Formula; Space group; Case; Theory; Remark; Result; measured
K2MoB2O6; P-1; -; r2SCAN+U; -; "energy above hull 22 meV/atom; density 3.57 g/cm³"; -
ZnY2Si; P4/mmm; -; RPA@r2SCAN; doubtful: it includes the strain energy of another functional's geometry; formation energy -0.5 eV/atom; -
film of WN(10-10) on BaZrN2(001); -; -; r2SCAN+rVV10; -; "shortest distance across 3.10 Å; interface dipole 2.67 eV"; -
SnPt3Se8; C2/m; -; rev-vdW-DF2; doubtful: it relaxed to a cell whose proportions differ from the given one's by over 8%; volume 22 Å³/atom; -
La2MgZrO; P4/mmm; -; DFT (r2SCAN); -; "mean Bader charge (La) 0.79 e; mean Bader charge (Mg) 0.08 e; mean Bader charge (Zr) -0.17 e; mean Bader charge (O) -1.49 e"; -
ZnGeP2; P-4m2; -; DFT (r2SCAN); -; volume 20 Å³/atom; ZnGeP2 (I-42d): volume 20.05 Å³/atom (diffraction)
ZnAu8Sc2; Immm; -; DFT (r2SCAN); -; "field gradient Vzz (Sc) -1.85 ×10²¹ V/m²; field gradient's asymmetry (Sc) 0.50; quadrupole coupling size (Sc) 9.84 MHz; highest NQR line (Sc) 2.05 MHz; field gradient Vzz (Zn) 5.98 ×10²¹ V/m²; field gradient's asymmetry (Zn) 0.26"; -
TlBS3; P21/c; n-type carriers; r2SCAN + SOC; -; "Seebeck coefficient at 600 K (doping 1e+18 per cm³) -629 μV/K; Seebeck coefficient at 600 K (doping 1e+19 per cm³) -431 μV/K; Seebeck coefficient at 600 K (doping 1e+20 per cm³) -242 μV/K; Seebeck coefficient at 600 K (doping 1e+21 per cm³) -91 μV/K"; -
Al4GaP5; I-4; -; DFT (PBEsol); -; formation energy -0.5 eV/atom; -
Zn2Hg4S3Se3; P3m1; -; DFT (r2SCAN); -; bulk modulus 57 GPa; -
NbRhAs2; Pnma; -; DFT (r2SCAN); -; "plasma frequency 3.10 eV; rms Fermi velocity 3.71 ×10⁵ m/s; resistivity times mean free path 21.2 ×10⁻¹⁶ Ω m²; lowest plasma frequency 2.50 eV; highest plasma frequency 3.38 eV; resistivity times mean free path along best axis 17.9 ×10⁻¹⁶ Ω m²"; -
Zn4TeSe2S; I-42m; n-type carriers; HSE06 + SOC; -; "Seebeck coefficient at 300 K (doping 1e+18 per cm³) -250 μV/K; Seebeck coefficient at 300 K (doping 1e+19 per cm³) -91 μV/K; Seebeck coefficient at 300 K (doping 1e+20 per cm³) -24 μV/K"; -